First-principles data

Compound; Symmetry; System; Method; Remark; Result; measured
baddeleyite TiO2(100) surface; -; outermost layer O, subsurface Ti; r²SCAN; -; outward relaxation of surface O atoms relative to the slab center -0.05 Å; -
CsTl2Bi; Pmmn, orthorhombic; -; r²SCAN+rVV10; -; "plasma frequency 1.00 eV; rms electron group velocity at EF 4.77 ×10⁵ m/s; figure of merit ρ0λ 247 ×10⁻¹⁶ Ω m²; smallest intraband plasma frequency 0.59 eV; maximum plasma energy ħω_p 1.22 eV; product of resistivity and electron mean free path along the most favourable axis 190 ×10⁻¹⁶ Ω m²"; -
NiB4; R-3m, rhombohedral; (0001) plane strained biaxially by +1%; r²SCAN; -; out-of-plane strain ε⊥ for the (0001) orientation -0.581 %; -
SrRh2F11; I4/mcm; (101) surface, ending in F over F, from the bulk band edges; r²SCAN; -; E_vac − E_VBM 7.88 eV; -
La3BiO6; R-3; -; HSE06; -; "theoretical smallest direct band-gap energy Eg,dir 3.97 eV; theoretical fundamental gap including spin–orbit effects 3.49 eV"; -
6H-SiC; P63mc; F substituting for C (site 1 of 3), 1 in 24; SCAN+rVV10; -; theoretical HOMO-LUMO energy gap ΔEHL 0.000 eV; -
TaHfS3Se; P3m1, trigonal; with the lattice vectors of VHfS3Se; r²SCAN+rVV10; -; lowest zone-center optical phonon frequency (negative if imaginary) 28.30 cm-1; -
MnSeO3; P21/c, monoclinic; -; r²SCAN+U; -; "largest sphere-integrated spin magnetisation 4.20 Bohr magnetons; mean spin-splitting energy over the uppermost 1 eV of the occupied bands 0.012 eV; mean spin-splitting energy over the first 1 eV of the unoccupied bands 0.024 eV; ΔE (lowest non-altermagnetic order minus lowest altermagnetic order) 0.9 meV per magnetic atom"; MnSeO3 (Pnma): ordered moment = 4.64 μB (for Mn, 2.6 K, neutron powder diffraction)
BaCu4VO(PO4)4; P4212, tetragonal; -; r²SCAN+U; -; bulk modulus B 77 GPa; -
V3MoMn4; Pmmm, orthorhombic; -; r²SCAN; -; mean imaginary part of the interband dielectric function from 800 to 2500 nm 28; -
Ca2AlTaO6; Fm-3m; -; HSE06; -; V/N 11.3 Å³ per atom; -
ZrNi5Si2; Immm, orthorhombic; -; r²SCAN; -; "4d orbital population per Zr atom (occupied states) 3.1; centroid of the occupied Zr 4d PDOS (EF = 0) -2.84 eV; 3d orbital population per Ni atom (occupied states) 8.9; centroid of the occupied Ni 3d PDOS (EF = 0) -2.42 eV; 3p orbital population per Si atom (occupied states) 3.1; centroid of the occupied Si 3p PDOS (EF = 0) -4.61 eV"; -
InAlSb2; R3m, rhombohedral; self-trapped electron polaron; r²SCAN+rVV10; no self-trapped carrier was found; EST 0.00 eV; -
Sc4Pd2Zn5; P2/m; -; r²SCAN; -; "3d orbital population per Sc atom (occupied states) 2.0; centroid of the occupied Sc 3d PDOS (EF = 0) -1.85 eV; 4d orbital population per Pd atom (occupied states) 9.3; centroid of the occupied Pd 4d PDOS (EF = 0) -3.79 eV; 3d orbital population per Zn atom (occupied states) 10; centroid of the occupied Zn 3d PDOS (EF = 0) -7.29 eV"; -
BaSrCa3; Cmcm; -; r²SCAN; -; density 2.31 g cm⁻³; -
AgAl5Se8; C2, monoclinic; -; r²SCAN; -; "C44 30.9 GPa; C55 15.0 GPa; C66 32.9 GPa; C15 0.7 GPa; C25 0.3 GPa; C35 0.2 GPa"; -
CaY2Te2Se2; P2/m; (001) surface, ending in half a plane of Ca over Te; r²SCAN+rVV10; -; theoretical Eg(surface) 1.33 eV; -
Li2HgSnTe4; I-42m, tetragonal; -; PBEsol; -; theoretical Eg^dir 0.495 eV; -
Cu2PtGa; Pmmn, orthorhombic; -; r²SCAN; -; ρλ figure of merit along the worst transport axis 12.9 ×10⁻¹⁶ Ω m²; -
Cs3La(N3)6; P-1; -; r²SCAN; -; bulk modulus B 22 GPa; -
Ba3Ti2O7; Fmm2, orthorhombic; O self-interstitial (O(i)); r²SCAN with HSE06 band edges; -; "number of unpaired electrons per defect of charge +1 1; number of unpaired electrons per defect of charge 0 0.00; number of unpaired electrons per defect of charge -2 0.00"; -
La3NiGe3; C2/m, monoclinic; -; r²SCAN; -; theoretical band gap Eg 0.00 eV; -
CsTbZnSe3; Cmcm, orthorhombic; -; r²SCAN+rVV10 and r²SCAN; -; ⟨ħω_LO⟩ 22 meV; -
CeO2(110)/ZnGeAs2(110) stack; -; -; r²SCAN+rVV10; -; "interfacial work of separation 1.37 J/m²; minimum interfacial distance 1.81 Å; dipole-induced potential shift at the interface -1.73 eV"; -